HSE06 predicts that monoclinic O5TaV (P2_1/c, #14) has a calculated smallest direct gap of 3.62 eV, a calculated SOC-corrected band gap of 3.61 eV and a calculated direct gap Eg,dir with spin-orbit coupling included of 3.61 eV. HSE06 gives triclinic C7H3O2N2Cl (P-1, #2) a calculated smallest direct gap of 3.78 eV and a calculated SOC-corrected band gap of 3.73 eV. HSE06 gives TiO(SO4) (C2/c) a calculated smallest direct gap of 4.33 eV. HSE06 gives zinc-blende ZnS a calculated smallest direct gap of 3.38 eV and a calculated SOC-corrected band gap of 3.36 eV. When it is measured, the band gap is 3.7 eV (295 K, optical transmission) and the band gap is 3.8 eV (zincblende, direct). HSE06 predicts that tetragonal ordered Na0.5Li0.5CrN2 (I-4, #82) has a calculated smallest direct gap of 0.31 eV. GW (G0W0 from r²SCAN) gives YSc2N3 (P-3m1) a calculated smallest direct gap of 1.87 eV, a QP weight at the VBM of 0.74, a quasiparticle renormalization factor Z at the CBM of 0.78, a calculated SOC-corrected band gap of 1.05 eV and a calculated direct gap Eg,dir with spin-orbit coupling included of 1.86 eV. HSE06 gives skutterudite iridium triarsenide a calculated smallest direct gap of 0.80 eV, a calculated SOC-corrected band gap of 0.78 eV and a calculated direct gap Eg,dir with spin-orbit coupling included of 0.83 eV. HSE06 gives YBiO4 (I41/a) a calculated smallest direct gap of 2.52 eV and a calculated SOC-corrected band gap of 2.50 eV. HSE06 predicts that monoclinic C2H5CuO4P (P2_1/c, #14) has a calculated smallest direct gap of 4.27 eV. HSE06 gives RbPaO3 (Pm-3m) a calculated smallest direct gap of 5.24 eV, a calculated SOC-corrected band gap of 4.23 eV and a calculated direct gap Eg,dir with spin-orbit coupling included of 4.73 eV. HSE06 predicts that cubic Ba2LaO6Ta (Fm-3m, #225) has a calculated smallest direct gap of 4.97 eV, a calculated SOC-corrected band gap of 4.91 eV and a calculated direct gap Eg,dir with spin-orbit coupling included of 4.91 eV. HSE06 predicts that HTB-iron(III) fluoride has a calculated smallest direct gap of 5.05 eV.